With HSE06 hybrid DFT, we obtain for the O(i)-Ga(Si) complex in 4H-SiC a spin magnetic moment in the +1 charge state of 0 μB, a spin magnetic moment in the 0 charge state of 1 μB, a spin magnetic moment in the -1 charge state of 0 μB and a spin magnetic moment in the -3 charge state of 0 μB. With r2SCAN meta-GGA, we obtain for Zr2Mo in #12 an on-site magnetic moment m_Zr of 0.20 μB and an on-site magnetic moment m_Mo of -0.04 μB. Calculations on PbHgSe2 in #156 with r²SCAN-L yield a reciprocal of the direction-averaged inverse hole effective mass of 0.730 m0. Calculations on K2UW2O10 in Pnma with r2SCAN meta-GGA yield an effective hole mass along the crystallographic c axis of 2.7 m0 and an effective mass of holes in the b direction of 3.9 m0. Calculations on BaPuF5 in #123 with r2SCAN meta-GGA yield an absolute local spin moment on Pu including SOC of 4.36 μB. Calculations on Al2TeSe4 in #87 with MS2 (remark: doubtful: it includes the strain energy of another functional's geometry) yield a formation energy of -0.7 eV/atom. With r²SCAN+rVV10, we obtain for gray Se (remark: without LO-TO splitting) a highest Γ-point phonon frequency of 231 cm⁻¹. Experimentally, it has a highest zone-centre phonon of 233 cm⁻¹ (trigonal, vibrational spectroscopy). Calculations on KTlSiTe2S in C2/m with r²SCAN+rVV10 yield a convex hull distance ΔE_hull of 10 meV/atom, an E_coh per atom of 3.39 eV/atom, a density of 4.76 g cm⁻³ and a heat of formation with spin-orbit effects included of -0.675 eV/atom. With r2SCAN meta-GGA, we obtain for K3GdTe2O9 in #194 a magnetic polarization J of 0.36 T. Calculations on LaPt4Zn6 in P-6m2 with r2SCAN meta-GGA yield a Pt–Zn nearest-neighbor distance of 2.55 angstrom and a La–Pt nearest-neighbor distance of 3.24 angstrom. Calculations on F-43m GaP(111)B on F-43m AlAs(111)A, fit 3 with r²SCAN+rVV10 (remark: not checked against measurements) yield a valence band discontinuity ΔE_v (positive if higher in GaP) of 0.04 eV and a conduction band discontinuity ΔE_c (positive if higher in GaP) of 0.14 eV. Calculations on ReRhCoSi in #216 with r²SCAN+rVV10 yield a magnetic moment of 1.1 μ_B/atom. Calculations on NpAu2Si2 in #139 with r2SCAN meta-GGA yield a worst-axis ρ_0λ of 22.7 ×10⁻¹⁶ Ω m². Calculations on CaWO4 in #141 with r²SCAN0 (remark: without LO-TO splitting) yield a highest Γ-point phonon frequency of 1019 cm⁻¹. In experiments on CaWO4 (scheelite, I41/a), the highest zone-centre phonon is 912 cm⁻¹ (quoted from earlier observation). With r2SCAN meta-GGA, we obtain for Ta11Ru in #71 an average partial charge on tantalum by Bader partitioning of 0.13 e and an average partial charge on ruthenium by Bader partitioning of -1.42 e. Calculations on Ba4SbP in #123 with r²SCAN+rVV10 yield a number of electrons per f.u. not assigned to any atom of 0.09. Calculations on TiGe in Pnma with the RPA on formation and cohesion (on r²SCAN's orbitals) yield an E_coh (RPA) of 4.82 eV/atom. Calculations on P4/nmm LaOF(101) deposited on Im-3m Mo(110) with r²SCAN+rVV10 (remark: this method missed its lab check) yield a static ε_zz of the film (z along the normal) of 13.7. With r²SCAN+U, we obtain for MnFe3O5 in Cmcm (at 300 K) a median mean free path of heat carriers of 16 nm, a median group velocity of heat-carrying phonons of 3.3 km/s and a median relaxation time τ of the heat carriers of 4.0 ps. With PBEsol+DMFT, we obtain for Cu5Co7 in #156 (in the unit cell of Rh5Co7) a highest long-lived on-site d-electron moment in the paramagnetic (PM) phase of 1.303 μB, a largest instantaneous d-electron local moment of 1.772 μB and a m*/m_band of 3.018. Calculations on Ba3SrRu2O9 in #164 (evaluated at temperature T = 300 K) with r2SCAN meta-GGA yield a 50% thermal conductivity accumulation frequency of 56 cm⁻¹ and a 90% thermal conductivity accumulation frequency of 256 cm⁻¹. With r²SCAN0, we obtain for EuZnGeS4 in Fddd a calculated band gap E_g of 2.2 eV. Experimentally, EuZnGeS4 (orthorhombic, Fdd2) has a band gap of 2.26 eV (single crystal). Calculations on the Sr2CrN3(010) surface in #2 (terminated by Sr over N) with r2SCAN meta-GGA (remark: The ionisation energy lies outside the usual range, so it may be wrong) yield a Δz of surface Sr (positive away from the slab center) of -0.21 angstrom. Calculations on BaSr6Mg2 in #12 with r2SCAN meta-GGA yield a bulk modulus B of 13 GPa.